Calculated properties

Within r2SCAN+rVV10, Sn3Nb2SSe9 [P3m1, trigonal] (+1.5% isotropic strain within the (0001) plane) is found to have a lattice constant a of 3.746 Å, a unit-cell edge length c of 30.57 Å, a D_calc of 5.744 g/cm^3, a mean NN distance of 2.665 Å, a d_min(Nb–first shell) of 2.652 Å and a longest Nb bond length in the first coordination shell of 2.653 Å.
PdV [P4/nmm, tetragonal] was studied in r2SCAN, where its lattice constant a equals 3.053 Å, its unit-cell edge length c equals 6.068 Å, its D_calc equals 9.241 g/cm^3, its mean NN distance equals 2.565 Å and its minimum distance between any two atoms equals 2.565 Å.
Within r2SCAN, SnCdPb2Te4 [R3m, rhombohedral] ([0001] axis strained uniaxially by +1%) is found to have a lattice constant a of 4.504 Å, a unit-cell edge length c of 44.49 Å, a D_calc of 7.369 g/cm^3 and a mean strain normal to the load axis of -0.320 %.
zinc-blende cadmium telluride was studied in optB86b-vdW, where its lattice constant a equals 6.546 Å. Experiment gives CdTe (F-43m) a = 6.482 Å (zincblende, 298 K).
Within r2SCAN+D4, tantalum pentachloride [C2/m, monoclinic] is found to have a lattice constant a of 18.523 Å, a lattice constant b of 17.899 Å, a unit-cell edge length c of 5.899 Å and a β of 90.58 degrees.
Within r2SCAN, Cu2PtFe [I-4m2, tetragonal] is found to have a lattice constant a of 3.759 Å, a unit-cell edge length c of 7.240 Å, a D_calc of 12.27 g/cm^3, a mean NN distance of 2.609 Å and a minimum distance between any two atoms of 2.609 Å.
PbFe5 [P-3m1, trigonal] (FM) was studied in PBEsol, where its lattice constant a equals 4.108 Å, its unit-cell edge length c equals 5.347 Å and its D_calc equals 10.34 g/cm^3.
Within r2SCAN, antiperovskite Ca3GeN is found to have a lattice constant a of 4.792 Å. Measurements on it find a = 4.757 Å (diffraction).
Cr5Si3 [I4/mcm] was studied in r2SCAN+D4, where its lattice constant a equals 9.133 Å and its unit-cell edge length c equals 4.615 Å. In the lab, it shows a = 9.17, c = 4.636 Å (tetragonal, X-ray diffraction).
Within r2SCAN, the Na_Si defect in hexagonal tantalum disilicide (16.7% Na-doped) is found to have a lattice constant a of 4.858 Å, a unit-cell edge length c of 6.742 Å, an average bond length at the dopant site (14 nearest neighbors) of 2.934 Å and a lattice volume change on a per-atom basis of 6.605 %.
Within PBEsol, a film with its surfaces parallel to the (10-10) planes of SnIn2Rh2 (~8 Å thick, indexed on the ordered crystal's axes) is found to have a lattice constant a of 4.438 Å, a lattice constant b of 5.524 Å, a mean NN distance of 2.642 Å and a thickness between the outermost atoms of 6.358 Å.
Within PBEsol, scheelite-type calcium molybdate [I4_1/a, tetragonal] is found to have a lattice constant a of 5.210 Å, a unit-cell edge length c of 11.31 Å, a D_calc of 4.329 g/cm^3 and a mean NN distance of 1.887 Å. Experiment gives CaMoO4 (I41/a) a = 5.23, c = 11.44 Å and a density of 4.23 g/cm³ (powellite, specific gravity of mineral).
Within r2SCAN, B2AsSb [R3m, rhombohedral] (+0.8% isotropic strain within the (0001) plane) is found to have a lattice constant a of 3.587 Å, a unit-cell edge length c of 17.43 Å, a D_calc of 5.602 g/cm^3, a mean NN distance of 2.129 Å, a d_min(As–first shell) of 2.061 Å and a longest As bond length in the first coordination shell of 2.173 Å.
Zn3PBrI2 [Pm, monoclinic] was studied in r2SCAN, where its lattice constant a equals 6.881 Å, its lattice constant b equals 4.089 Å and its unit-cell edge length c equals 7.105 Å.
rock-salt hafnium carbide [Fm-3m, cubic] was studied in r2SCAN, where its lattice constant a equals 4.641 Å, its D_calc equals 12.66 g/cm^3 and its mean NN distance equals 2.320 Å. In experiments on it, a = 4.64 Å (powder, X-ray diffraction) and the density is 12.7 g/cm³ (ceramic, 298 K).
calcium stannate [R-3, rhombohedral] was studied in r2SCAN, where its lattice constant a equals 5.502 Å, its unit-cell edge length c equals 15.30 Å, its D_calc equals 5.136 g/cm^3, its mean NN distance equals 2.102 Å, its d_min(O–first shell) equals 2.055 Å and its longest O bond length in the first coordination shell equals 2.458 Å. In the lab, it shows a = 5.487, c = 15.287 Å (diffraction). In the lab, CaSnO3 (perovskite type, Pnma) shows a density of 5.572 g/cm³ (X-ray cell volume).
The Cu_Ni defect (site 2 of 2) in kagome-staircase nickel orthovanadate (on 1 of 6 sublattice sites) was studied in r2SCAN, where its lattice constant a equals 5.858 Å, its lattice constant b equals 11.33 Å, its unit-cell edge length c equals 8.288 Å, its average bond length at the dopant site (6 nearest neighbors) equals 2.068 Å and its lattice volume change on a per-atom basis equals 0.444 %.
Within r2SCAN, AlTa3C2 [P6_3/mmc, hexagonal] (P = 4 GPa) is found to have a lattice constant a of 3.071 Å, a unit-cell edge length c of 19.09 Å, a D_calc of 12.65 g/cm^3, a mean NN distance of 2.290 Å, a d_min(C–first shell) of 2.178 Å and a longest C bond length in the first coordination shell of 2.202 Å. In experiments on AlTa3C2 (P63/mmc) at ambient pressure, a = 3.09, c = 19.16 Å and the density is 12.2 g/cm³ (theoretical density from lattice parameters).
thallium cadmium sulfate [P2_13, cubic] was studied in r2SCAN0, where its lattice constant a equals 10.391 Å. Experiment gives it a = 10.374 Å (diffraction).
AlGaLa [C2/m, monoclinic] was studied in r2SCAN, where its lattice constant a equals 10.93 Å, its lattice constant b equals 4.378 Å, its unit-cell edge length c equals 7.332 Å, its D_calc equals 5.582 g/cm^3, its mean NN distance equals 2.775 Å and its β angle of the conventional unit cell equals 126.9 degrees.
AgCu3Cl4 [I-42m, tetragonal] (-0.8% isotropic strain within the (001) plane) was studied in HSE06, where its lattice constant a equals 5.567 Å, its unit-cell edge length c equals 11.25 Å, its D_calc equals 4.194 g/cm^3, its mean NN distance equals 2.392 Å, its d_min(Cu–first shell) equals 2.360 Å and its longest Cu bond length in the first coordination shell equals 2.367 Å.
C14 Mn2Hf [P6_3/mmc, hexagonal] was studied in optB86b-vdW, where its lattice constant a equals 4.856 Å and its unit-cell edge length c equals 8.076 Å. Measurements on Mn2Hf (P63/mmc) find a = 5.007, c = 8.237 Å (MgZn2 type (C14)).
Within r2SCAN, PdPt6Ti [P4/mmm, tetragonal] (-2% isotropic strain within the (001) plane) is found to have a lattice constant a of 5.446 Å, a unit-cell edge length c of 4.003 Å, a D_calc of 18.53 g/cm^3, a mean NN distance of 2.705 Å, a d_min(Ti–first shell) of 2.723 Å and a longest Ti bond length in the first coordination shell of 2.759 Å.
NaGeO6I [P312, trigonal] (-2% isotropic strain within the (0001) plane) was studied in HSE06, where its lattice constant a equals 4.896 Å, its unit-cell edge length c equals 5.333 Å, its D_calc equals 4.778 g/cm^3, its mean NN distance equals 1.929 Å, its d_min(I–first shell) equals 1.864 Å and its longest I bond length in the first coordination shell equals 1.864 Å.
Cr-site vanadium (site 1 of 2) in CrMoC2 [P-3m1, trigonal] (on 1 of 8 sublattice sites) was studied in r2SCAN, where its lattice constant a equals 5.677 Å, its unit-cell edge length c equals 5.454 Å, its average bond length at the dopant site (6 nearest neighbors) equals 2.116 Å and its lattice volume change on a per-atom basis equals 0.570 %.
Within BLYP, potassium [Im-3m, cubic] is found to have a lattice constant a of 5.328 Å. When K (Im-3m) is measured, a = 5.334 Å (bcc).
zirconium trisulfide [Cmcm, orthorhombic] (P = 4.5 GPa) was studied in HSE06+D3, where its lattice constant a equals 4.990 Å, its lattice constant b equals 17.44 Å, its unit-cell edge length c equals 3.569 Å, its D_calc equals 4.007 g/cm^3, its mean NN distance equals 2.313 Å and its d_min(Zr–first shell) equals 2.572 Å. Measurements on ZrS3 (monoclinic, P21/m) at ambient pressure find a density of 3.66 g/cm³ (298 K).
The Ti_Sr defect in NaCl-type strontium oxide (on 1 of 16 sublattice sites) was studied in PBEsol, where its lattice constant a equals 5.073 Å, its average bond length at the dopant site (6 nearest neighbors) equals 2.272 Å and its lattice volume change on a per-atom basis equals -3.537 %.
LaSr2NaSe4 [P2/m, monoclinic] was studied in r2SCAN, where its lattice constant a equals 7.519 Å, its lattice constant b equals 4.405 Å, its unit-cell edge length c equals 7.547 Å, its D_calc equals 4.582 g/cm^3, its mean NN distance equals 3.040 Å and its β angle of the conventional unit cell equals 108.8 degrees.
Within PBE+D3, CoP2 [P21/c] is found to have a lattice constant a of 5.476 Å, a lattice constant b of 5.488 Å, a unit-cell edge length c of 5.555 Å and a β of 114.64 degrees. Measurements on it find a = 5.55, b = 5.54, c = 5.61 Å (powder, on the paper's own axes).
Within r2SCAN, WSrF5 [C2/c, monoclinic] is found to have a lattice constant a of 9.344 Å, a lattice constant b of 6.770 Å and a unit-cell edge length c of 8.032 Å.
Within PBEsol, CoNb2 [P-3m1, trigonal] (-1% isotropic strain within the (0001) plane) is found to have a lattice constant a of 4.354 Å, a unit-cell edge length c of 5.439 Å, a D_calc of 9.102 g/cm^3, a mean NN distance of 2.654 Å, a d_min(Nb–first shell) of 2.643 Å and a longest Nb bond length in the first coordination shell of 3.157 Å.